crystal, symmetry, system, theory, remark, result, lab value
orthorhombic Sc2Pd8P, "Immm, orthorhombic", -, DFT-r2SCAN, -, g(EF) 0.35 per eV per atom, -
Ti3AlC4, Pm-3m, "C 1s core level, reference: graphite, in space group 194", DFT-r2SCAN, -, binding energy with respect to EF 280.72 eV; binding energy shift ΔEB -3.68 eV; initial-state core-level shift -2.14 eV; screening contribution to the core-level shift -1.54 eV, -
rhombohedral Zn2Al3CrO8, "R-3m, rhombohedral", -, r²SCAN+U, -, crystallographic density Dx 4.82 g/cm³; E_compound − E_competing phases 2 meV per atom, -
tetragonal ordered Mg0.2Hg0.8S, "I-4m2, tetragonal", "Va_S defect, Wyckoff site 2c, atomic coordinates 0, 0.5, 0.25", DD-RSH-CAM, further charges may be stable, (0/2+) thermodynamic transition level above the valence band edge 1.15 eV; (0/2+) thermodynamic transition level below the conduction band edge 0.07 eV, -
monoclinic ordered Pd3Se0.5S0.5, "C2/m, monoclinic", 2/2 SL, DFT-HSE06, -, calculated band-gap energy 0.00 eV, -
hexagonal Cs5AuP2, "P63/mmc, hexagonal", -, r²SCAN+rVV10, -, density of states effective mass for electrons 0.41 m_0; 300 K effective density of conduction-band states NC 6.7e+18 cm^-3; energy separation between the two lowest conduction bands 0.39 eV; effective mass (holes) 1.2 m_0; density of states effective mass of holes 2.4 m_0; valence band effective density of states Nv at 300 K 9.3e+19 cm^-3, -
tetragonal LaZn2HgSi, "I4mm, tetragonal", -, DFT-r2SCAN, -, volume per atom 20.3 Å³ per atom, -
NbSe2, P63mc, -, r²SCAN+rVV10, -, "plasma energy ħω_p 1.45 eV; root-mean-square Fermi velocity 2.29 ×10⁵ m/s; λ × ρ0 64.7 ×10⁻¹⁶ Ω m²; smallest intraband plasma frequency 1.03 eV; ωp,max 1.62 eV; ρ0λ along the best axis 49.7 ×10⁻¹⁶ Ω m²", "NbSe2 (P63/mmc): plasma energy = 1.21 eV (along c, conductivity sum rule to 8)"
In3Ag2Co2Sb3, P3m1, -3.6% uniaxial strain along [1-100], DFT-HSE06, doubtful, strain energy Es 4.398 meV per atom, -
monoclinic Sc2ZnSi2, "C2/m, monoclinic", -, DFT-r2SCAN, -, Sc 3d partial density of states at the Fermi level per eV per Sc atom 0.85; Zn 3d partial density of states at the Fermi level per eV per Zn atom 0.019; Si 3p partial density of states at the Fermi level per eV per Si atom 0.20, -
orthorhombic Ti2TaMo3, "Cmmm, orthorhombic", [100] axis strained uniaxially by +2%, OFR2, -, "near-Fermi-level density of states (DOS, window half-width ≈ 0.2 eV) 1.453 states/eV per atom; strain energy Es 1.370 meV per atom; stress along the uniaxial loading direction (positive for tension) 1.655 GPa", -
monoclinic PdAu2Zn6, "C2/m, monoclinic", -, DFT-r2SCAN, -, volume per atom 14.7 Å³ per atom, -
Tb2Ti2O5S2, I4/mmm, -, DFT-r2SCAN, -, K0 145 GPa, -
tetragonal CaCu2Al9, "I41/amd, tetragonal", -, DFT-r2SCAN, -, reflectivity for light of wavelength 450 nm 75 %; reflectivity for light of wavelength 550 nm 77 %; reflectivity for light of wavelength 633 nm 79 %; reflectivity for light of wavelength 650 nm 80 %, -
PtCu3, Pm-3m, +1.5% uniaxial strain along [110], DFT-HSE06, doubtful, average vF 8.299 10⁵ m/s, -
trigonal Pd2AuAgSn, "P3m1, trigonal", -, DFT-PBEsol, -, product of resistivity and electron mean free path in the ab plane 9.883 10⁻¹⁶ Ω m²; c-axis resistivity scaling figure of merit (ρ0λ) 12.12 10⁻¹⁶ Ω m²; Poisson's ratio νH in the Hill approximation 0.409; polycrystalline longitudinal elastic wave velocity vl 3.738 km/s; transverse wave speed cT in a polycrystalline solid 1.466 km/s; Debye characteristic temperature from elastic data 187.3 K, -
rhombohedral K4PbF6, "R-3c, rhombohedral", negative charge carriers (e⁻), HSE06+SOC, "The electrons are so heavy that they may hop rather than move in bands, which the calculation assumes", thermoelectric power (TEP) at 600 K with doping of 1e+18 per cubic centimetre -804 μV/K; thermoelectric power (TEP) at 600 K with doping of 1e+19 per cubic centimetre -606 μV/K; thermoelectric power (TEP) at 600 K with doping of 1e+20 per cubic centimetre -407 μV/K; thermoelectric power (TEP) at 600 K with doping of 1e+21 per cubic centimetre -203 μV/K, -
orthorhombic MgTiCdGa, "Pmmm, orthorhombic", -, DFT-r2SCAN, -, transverse wave speed cT in a polycrystalline solid 2.993 km/s; Debye characteristic temperature from elastic data 379.0 K, -
TaNb2Sb3, Imm2, at 3 GPa, DFT-r2SCAN, -, minimum optical phonon frequency ω_min at the Γ point (imaginary modes negative) 43.23 cm⁻¹, -
SnTe2, Pbca, -, r²SCAN+rVV10, -, G 1.8 GPa; Young's modulus 5.4 GPa; Poisson's coefficient ν 0.47; crystallographic density Dx 5.78 g/cm³; bulk modulus B 31.7 GPa; universal anisotropy factor AU 1.9, -
MgCuAgAl, F-43m, -, DFT-r2SCAN, -, imaginary dielectric function ε2 (interband only) at 0.5 eV 20; imaginary dielectric function ε2 (interband only) at 0.75 eV 9.0; imaginary dielectric function ε2 (interband only) at 1 eV 11; imaginary dielectric function ε2 (interband only) at 1.25 eV 5.6; imaginary dielectric function ε2 (interband only) at 1.5 eV 6.1; imaginary dielectric function ε2 (interband only) at 2 eV 33, -
cubic CdSnBi2, "Fm-3m, cubic", -, MACE-MPA-0 (machine-learned potential), -, heat of formation 0.09 eV atom⁻¹, -
orthorhombic Ba2PdGa5, "Cmcm, orthorhombic", -, DFT-r2SCAN, -, "plasma energy ħω_p 2.87 eV; root-mean-square Fermi velocity 4.94 ×10⁵ m/s; λ × ρ0 31.8 ×10⁻¹⁶ Ω m²; smallest intraband plasma frequency 1.62 eV; ωp,max 3.41 eV; ρ0λ along the best axis 24.0 ×10⁻¹⁶ Ω m²", -
tetragonal Li2Mg2NiRhIn2, "P-4m2, tetragonal", -, DFT-r2SCAN, -, real part of the relative permittivity at 633 nm -8.3; imaginary permittivity ε″ at 633 nm 9.7, -
trigonal Ti3TaGe2C2, "P3m1, trigonal", -, DFT-r2SCAN, -, NN Ti–C separation 2.12 Å; NN Ta–C separation 2.18 Å; NN Ti–Ge separation 2.71 Å, -
orthorhombic Ca5Ge2P, "Pbam, orthorhombic", -, DFT-r2SCAN, -, ⟨q_Bader⟩(Ca) 1.36 e; ⟨q_Bader⟩(Ge) -2.30 e; ⟨q_Bader⟩(P) -2.18 e, -
tetragonal Ta2Ir2InSb, "I-42d, tetragonal", -, DFT-r2SCAN, -, G 79.8 GPa; Young's modulus 211 GPa; Poisson's coefficient ν 0.32; crystallographic density Dx 13.7 g/cm³; bulk modulus B 195 GPa; universal anisotropy factor AU 0.03, -
BiMg2ZrO6, R3, -, DFT-r2SCAN, -, electric field gradient (EFG) Vzz at bismuth nuclei 12.4 ×10²¹ V/m²; EFG asymmetry parameter η at the Bi site 0.00; size of the Bi NMR quadrupolar coupling CQ 127 MHz; highest ν_NQR(Bi) 21.1 MHz; electric field gradient (EFG) Vzz at zirconium nuclei 5.99 ×10²¹ V/m²; EFG asymmetry parameter η at the Zr site 0.00, -
monoclinic SrSiP2, "C2/c, monoclinic", -, r²SCAN shifted to the HSE06 gap, -, calculated energy difference ΔE (absorption onset minus band gap) 0.70 eV; lowest photon energy with direct absorption coefficient α_dir ≥ 10 μm⁻¹ 3.02 eV; direct optical absorption coefficient α at λ = 589 nm 0.42 per μm; photovoltaic efficiency limit of a 0.5 μm film from direct optical transitions 13.2 %, -
monoclinic CaNiZn11, "C2/m, monoclinic", -, DFT-r2SCAN, -, imaginary dielectric function ε2 (interband only) at 3 eV 14; imaginary dielectric function ε2 (interband only) at 5 eV 5.0, -
tetragonal Ag2CdSiSe4, "I-42m, tetragonal", "Va_Ag× defect, under silver-rich conditions", r²SCAN+rVV10, -, energy of formation 0.33 eV, -
tetragonal Ta5MoSi2, "P-4m2, tetragonal", -, optB86b-vdW, -, "near-Fermi-level density of states (DOS, window half-width ≈ 0.2 eV) 0.886 states/eV per atom", -